Simulation summary

Q: What does PBEsol, harmonic give for LiMg₂Pt₂ (Immm, no. 71)?
A: The ratio of the lowest phonon gap's upper edge to its lower (1 if there is no gap) by PBEsol is 1.12, the zero-point energy by PBEsol is 37.8 meV per atom and the vibrational entropy at 298 K by PBEsol is 162.0 J/(mol K).

Q: What does PBEsol, harmonic give for Sr₂N (P3̄m1, no. 164)?
A: The ratio of the lowest phonon gap's upper edge to its lower (1 if there is no gap) by PBEsol is 1.25, the zero-point energy by PBEsol is 33.0 meV per atom, the vibrational entropy at 298 K by PBEsol is 101.4 J/(mol K) and the harmonic heat capacity at 298 K by PBEsol is 69.3 J/(mol K).

Q: What does PBEsol, harmonic give for NaBF₄ (I4₁/a, no. 88)?
A: The ratio of the lowest phonon gap's upper edge to its lower (1 if there is no gap) by PBEsol is 1.51, the zero-point energy by PBEsol is 74.3 meV per atom and the vibrational entropy at 298 K by PBEsol is 142.2 J/(mol K).
In experiments on NaBF4 (Cmcm), the standard entropy is 145.3 J/(mol K) (298.15 K, evaluated compilation).

Task: estimate the PBEsol, harmonic result for ThPt2B2C (I4/mmm).
Answer: ratio of the lowest phonon gap's upper edge to its lower (1 if there is no gap) by PBEsol 1.48, zero-point energy by PBEsol 60.9 meV per atom and vibrational entropy at 298 K by PBEsol 156.0 J/(mol K)